Calculated properties

Li8Nb2O9 in P-1, Co on Li's site, site 2i at 0.29 0.63 0.05 by HSE06 (remark: further charges may be stable) => trap level E<sub>t</sub> − E<sub>v</sub> (+3/+2) 0.78 eV, trap depth E<sub>c</sub> − E<sub>t</sub> (+3/+2) 4.16 eV, trap level E<sub>t</sub> − E<sub>v</sub> (+2/+1) 1.85 eV, trap depth E<sub>c</sub> − E<sub>t</sub> (+2/+1) 3.09 eV, trap level E<sub>t</sub> − E<sub>v</sub> (+1/0) 4.01 eV, donor ionization energy (+1/0) 0.93 eV
ZrSiO<sub>4</sub> in I4<sub>1</sub>/amd, at the r2SCAN geometry by HSE06 with spin-orbit coupling => theoretical E<sub>gap</sub> 6.45 eV [experiment: band gap 7.1 eV (estimate from synchrotron-excited luminescence spectra)]